According to r2SCAN+rVV10, SrK₄P₂S₈ (Ibam, No. 72) has a hole effective mass along the c axis of 2.0 m₀, an effective mass of holes in the b direction of 3.7 m₀ and an effective hole mass parallel to a of 5.4 m₀.
At the r2SCAN+rVV10 level, MgRb₃Cs₃Cl₈ (R3̄m, No. 166) shows a hole effective mass in the ab plane of 4.7 m₀ and a hole effective mass along the c axis of 3.0 m₀.
According to DFT-r2SCAN, Sn₂Mg₂BaO₇ (I4/mmm, No. 139) has a hole effective mass in the ab plane of 1.0 m₀.
At the DFT-r2SCAN level, AgLi₂F₄ (C2/c, No. 15) shows a hole eff. mass (26° from c) of 32 m₀.
According to DFT-r2SCAN, V₂RhBaO₈ (P3̄, No. 147) has a hole effective mass in the ab plane of 4.8 m₀.
At the r2SCAN+rVV10 level, NbSe₂I₂ (C2/m, No. 12) shows an effective mass of holes in the b direction of 1.4 m₀, a hole effective mass mh* at 6° to the [101] axis of 1.5 m₀ and a hole effective mass mh* at 4° to the [101̄] axis of 6.8 m₀.
At the r2SCAN+rVV10 level, Y₃LaSe₆ (P2₁/m, No. 11) shows a hole effective mass mh* at 4° to the [101̄] axis of 0.27 m₀, an effective mass of holes in the b direction of 1.1 m₀ and a hole effective mass mh* at 5° to the [101] axis of 1.3 m₀.
At the r2SCAN+rVV10 level, VCe₂Rb₂Se₆ (C2/m, No. 12) shows a hole effective mass mh* at 13° to the [101̄] axis of 17 m₀, a hole effective mass mh* at 2° to the [101] axis of 32 m₀ and an effective mass of holes in the b direction of 33 m₀.
At the r2SCAN+U level, MnMoO3(SeO3)·H2O (P-1) shows an effective hole mass parallel to a of 3.4 m₀ and a hole effective mass mh* at 11° from the b* axis of 14 m₀.
According to DFT-r2SCAN, Hf2FePtSb2 (I-42d) has a hole effective mass in the ab plane of 1.3 m₀ and a hole effective mass along the c axis of 4.8 m₀.
At the r2SCAN+rVV10 level, C₁₈H₁₀Cl₂N₂O (P1̄, No. 2) shows a hole effective mass at 14° from the normal to the bc plane of 9.4 m₀ and a mh* (2° from b) of 17 m₀.
According to DFT-r2SCAN, Sr₂Ga₂F₁₀·H₂O (Cmce, No. 64) has a hole effective mass along the c axis of 6.8 m₀, an effective mass of holes in the b direction of 16 m₀ and an effective hole mass parallel to a of 22 m₀.
At the DFT-r2SCAN level, TiHf₂Ba₃O₉ (P3̄m1, No. 164) shows a hole effective mass in the ab plane of 2.1 m₀ and a hole effective mass along the c axis of 2.1 m₀.
At the r2SCAN+rVV10 level, layered double perovskite CdBi₂Cs₄Cl₁₂ shows a hole effective mass in the ab plane of 1.4 m₀ and a hole effective mass along the c axis of 1.6 m₀.
At the DFT-r2SCAN level, K2Ni2ZrS4 (P-1) shows a mh* (20° from b) of 0.29 m₀, a m* of holes at 5° from the a-axis of 3.5 m₀ and a hole effective mass perpendicular to the ab plane of 30 m₀.
According to DFT-r2SCAN, FrAuH3 (I4/mmm) has a hole effective mass in the ab plane of 0.59 m₀ and a hole effective mass along the c axis of 6.1 m₀.
At the r2SCAN+rVV10 level, UCs₅Se₅ (C2/m, No. 12) shows an effective mass of holes in the b direction of 1.0 m₀, a hole effective mass along the c axis of 4.2 m₀ and a hole effective mass perpendicular to the bc plane of 15 m₀.
At the r2SCAN+U level, Tb₂CoS₂O₁₄Te₂ (P1̄, No. 2) shows a m* of holes at 6° from the a-axis of 6.5 m₀ and a hole effective mass mh* at 17° to the [111̄] axis of 14 m₀.
At the r2SCAN+rVV10 level, K2RuONI5 (Pnma) shows an effective mass of holes in the b direction of 0.83 m₀, an effective hole mass parallel to a of 2.2 m₀ and a hole effective mass along the c axis of 2.2 m₀.
At the DFT-r2SCAN level, Zn₂Ra₂FrF₉ (R3m, No. 160) shows a hole effective mass in the ab plane of 6.9 m₀.
At the r2SCAN+U+rVV10 level, Tl₂Mn(SO₄)₂·6H₂O (P2₁/c, No. 14) shows an effective hole mass parallel to a of 25 m₀.
At the r2SCAN+rVV10 level, (C₈H₆O₄)(C₄H₄N₂) (P1̄, No. 2) shows an effective hole mass parallel to a of 0.81 m₀ and a mh* (3° from b) of 9.4 m₀.
According to r2SCAN+rVV10, SnThTe₃ (P2₁/m, No. 11) has an effective mass of holes in the b direction of 0.47 m₀, a hole effective mass at 5° from the normal to the bc plane of 0.63 m₀ and a hole eff. mass (5° from c) of 0.92 m₀.
According to r2SCAN+rVV10, C6H4N8O3 (C2/c) has a hole eff. mass (12° from c) of 3.5 m₀, an effective mass of holes in the b direction of 7.8 m₀ and a hole effective mass at 12° from the normal to the bc plane of 9.1 m₀.
At the r2SCAN+rVV10 level, Sn₂GeI₆ (P3̄1m, No. 162) shows a hole effective mass in the ab plane of 1.5 m₀ and a hole effective mass along the c axis of 0.89 m₀.
At the r2SCAN+rVV10 level, α-Bi₂Te₃ shows a hole effective mass in the ab plane of 0.20 m₀ and a hole effective mass along the c axis of 0.69 m₀. In the lab, it shows a hole mass of 0.08 m_e (rhombohedral, quintuple-layer structure, in the basal plane, cyclotron resonance) and a hole mass of 0.21 m_e (300 K).
At the r2SCAN+rVV10 level, C₃H₆BiI₂NS₂ (C2/c, No. 15) shows a hole eff. mass (7° from c) of 3.1 m₀, a hole effective mass at 7° from the normal to the bc plane of 4.3 m₀ and an effective mass of holes in the b direction of 12 m₀.
At the DFT-r2SCAN level, orthorhombic YbF₃ shows an effective hole mass parallel to a of 49 m₀.
At the r2SCAN+rVV10 level, C4H4O2 (P21) shows an effective mass of holes in the b direction of 1.8 m₀, a hole effective mass mh* at 9° to the [101̄] axis of 4.1 m₀ and a hole effective mass mh* at 30° to the [101] axis of 27 m₀.
According to r2SCAN+rVV10, PtPTe (Pbcn) has an effective hole mass parallel to a of 0.54 m₀, a hole effective mass along the c axis of 3.2 m₀ and an effective mass of holes in the b direction of 4.0 m₀.
At the r2SCAN+rVV10 level, TiNaRbBr₆ (P312, No. 149) shows a hole effective mass in the ab plane of 25 m₀ and a hole effective mass along the c axis of 13 m₀.
At the DFT-r2SCAN level, OsNaO₃ (Pnma, No. 62) shows an effective mass of holes in the b direction of 2.0 m₀, a hole effective mass along the c axis of 2.6 m₀ and an effective hole mass parallel to a of 3.0 m₀.